Simulation summary

[WC] Ta₃NbW₂Mo₂ [I4mm, tetragonal]: density of states within about 0.4 eV of the Fermi level = 0.741 states/eV per atom
[HSE06 + SOC] GeP₇ [P2₁/c, monoclinic], holes: Seebeck coefficient at 900 K (doping 1e+18 per cm³) = 572 μV/K, Seebeck coefficient at 900 K (doping 1e+19 per cm³) = 393 μV/K, Seebeck coefficient at 900 K (doping 1e+20 per cm³) = 204 μV/K, Seebeck coefficient at 900 K (doping 1e+21 per cm³) = 60 μV/K
[GGA-PBEsol] Ag₂CdHg₃Ga₂S₈ [P1, triclinic], P = 8 GPa: volume = 19.9 Å³ per atom
[r²SCAN] Sc₄NbRu₅ [P4/mmm, tetragonal]: reflectance (450 nm) = 47 %, reflectance (550 nm) = 48 %, reflectance (633 nm) = 50 %, reflectance (650 nm) = 52 %
[v2-sregTM] MgZrPd2 [P4/mmm]: density of states within about 0.2 eV of the Fermi level = 0.747 states/eV per atom, mean Fermi velocity = 4.031 10⁵ m/s
[r²SCAN] LiTmO₂ [Pnma, orthorhombic]: distance to the next conduction band = 0.01 eV, hole mass = 2.7 m_e, hole density of states mass = 4.0 m_e, effective density of valence states at 300 K = 2e+20 per cm³
[r2SCAN+rVV10 with HSE06 band edges] BaB2Se4 [Cccm], La on Ba's site, in the growth that favours it most (remark: further charges may be stable): formation energy with Fermi level at valence band top (charge +1) = -0.18 eV
[GGA-PBEsol] TaTiCo₃Cu [R3m, rhombohedral]: volume = 12.2 Å³ per atom
[r2SCAN+U, at the ground state's structure] La₂B₈O₁₅ [P2/c, monoclinic]: estimated depth of Ce³⁺'s 5d level below the conduction band = 1.14 eV
[r2SCAN+rVV10] NF₃ (110) surface [P2₁3, cubic]: surface ionization energy = 8.90 eV
[PET-MAD-S 1.6+D3(BJ) (machine-learned potential)] CrS₂ [R3m, rhombohedral], nanosheet, 3 ML: cleavage energy = 0.43 J/m²
[SevenNet-0 (machine-learned potential)] Ta₃W₂N₅ [P6̄m2, hexagonal]: elastic constant C44 = 88.25 GPa, Poisson's ratio (Hill average) = 0.337, longitudinal speed of sound in a polycrystal = 5.652 km/s, transverse speed of sound in a polycrystal = 2.804 km/s, elastic Debye temperature = 425.6 K
[r²SCAN] V₆CoSi [Pm3̄, cubic]: mean Bader charge (V) = 0.50 e, mean Bader charge (Co) = -1.52 e, mean Bader charge (Si) = -1.50 e
[r²SCAN] Ir₂Cu₃ [P3̄m1, trigonal]: formation energy = 0.06 eV per atom
[r2SCAN+U] Mg₃MnO₂(BO₃)₂ [C2/m, monoclinic]: hole mass (at 13° from a) = 0.94 m_e, hole mass (at 13° from the normal to the ab plane) = 1.4 m_e, hole mass (along b) = 3.0 m_e
[r2SCAN+rVV10 and r2SCAN] CdIn₂SiAs₄ [I4̄2m, tetragonal]: largest shear thickness coupling k2 = 0.1 %, largest clamped film e31f = 0.09 C/m², largest harvesting figure = 0.1 GPa
[r2SCAN+D3(BJ)] CSe2 [P42/mnm], at 3 GPa: electron effective mass = 0.65 electron masses
[r²SCAN] SrPdO₃ [Pnma, orthorhombic]: energy above hull = 43 meV/atom, cohesive energy = 4.47 eV/atom, density = 6.50 g/cm³
[r²SCAN] Zr₂Si [I4/mcm, tetragonal]: volume = 19.4 Å³ per atom; vs measured: volume 19.29 Å³/atom (diffraction)
[RS-DDH] BaZrN₂ [I4̄2d, tetragonal]: calculated smallest direct gap = 3.299 eV; vs measured: BaZrN2 (P4/nmm): smallest direct gap 1.99 eV (298 K, diffuse reflectance)
[r²SCAN] Y4GeSiS2 [I-4m2]: states at the Fermi level per eV per atom of its element (Y 4d) = 0.16, states at the Fermi level per eV per atom of its element (Ge 4s) = 0.001, states at the Fermi level per eV per atom of its element (Ge 4p) = 0.21, states at the Fermi level per eV per atom of its element (Si 3p) = 0.21, states at the Fermi level per eV per atom of its element (S 3p) = 0.034
[r²SCAN] Ce₃Ir₂B₂N₃ [I4/mmm, tetragonal]: field gradient's asymmetry (B) = 0.00
[r²SCAN] LaIrAl₄Si₂ [P4/mmm, tetragonal]: quadrupole coupling size (Al) = 12.6 MHz, highest NQR line (Al) = 3.39 MHz, field gradient's asymmetry (Si) = 0.00
[r²SCAN] SrCaCu₄ [Immm, orthorhombic]: elastic constant (C11) = 97.8 GPa, elastic constant (C12) = 53.1 GPa, elastic constant (C13) = 37.3 GPa, elastic constant (C22) = 100 GPa, elastic constant (C23) = 37.7 GPa, elastic constant (C33) = 62.4 GPa
[r2SCAN+rVV10] R3m KNO₃ (112̄0) grown on P6₃/mmc MoS₂ (0001): work of separation = 0.22 J/m², shortest distance across = 3.06 Å, interface dipole = -0.04 eV
[r2SCAN+rVV10] F4̄3m CdTe (110) grown on I4₁/a HfGeO₄ (001), coincidence cell 2: work of separation = 0.235 J/m², shortest distance across = 2.64 Å, interface dipole = -0.0111 eV
[r2SCAN+rVV10] K₂TlVSe₄ [I4̄2m, tetragonal]: mean Bader basin volume (K) = 21.6 Å³, mean Bader basin volume (Tl) = 31.1 Å³, mean Bader basin volume (V) = 10.9 Å³, mean Bader basin volume (Se) = 37.7 Å³
[r²SCAN] Zr₂Pt₃CuSi₄ [P4̄m2, tetragonal]: interband ε2 (0.5 eV) = 27, interband ε2 (0.75 eV) = 37, interband ε2 (1 eV) = 29, interband ε2 (1.25 eV) = 24, interband ε2 (1.5 eV) = 19, interband ε2 (2 eV) = 19
[PBEsol+SOC] TiS₂ [I4₁/amd, tetragonal], Ru on the Ti site (RuTi), substituted fraction x = 1/8 (remark: doubtful: the moment doesn't fit the electron count, so bands are partly filled on this k-mesh): net spin moment of the cell = 1.086 μB, largest spin moment on one atom = 0.565 μB, largest orbital moment on one atom, in size = 0.050 μB
[r2SCAN+rVV10] Na₂TlCl₅ [Cmcm, orthorhombic]: mean Bader charge (Na) = 0.89 e, mean Bader charge (Tl) = 1.40 e, mean Bader charge (Cl) = -0.63 e
[G0W0 from r2SCAN] Mg₅Ni₂O₈ [Immm, orthorhombic], start: r²SCAN: band gap by G0W0 from r2SCAN = 2.46 eV, least direct gap within one spin by G0W0 from r2SCAN = 2.48 eV, splitting of the conduction edge between the spins by G0W0 from r2SCAN = 0.00 eV, splitting of the valence edge between the spins by G0W0 from r2SCAN = 0.00 eV
[r²SCAN] Np2BrF6 [C2/m]: formation energy = -3.73 eV per atom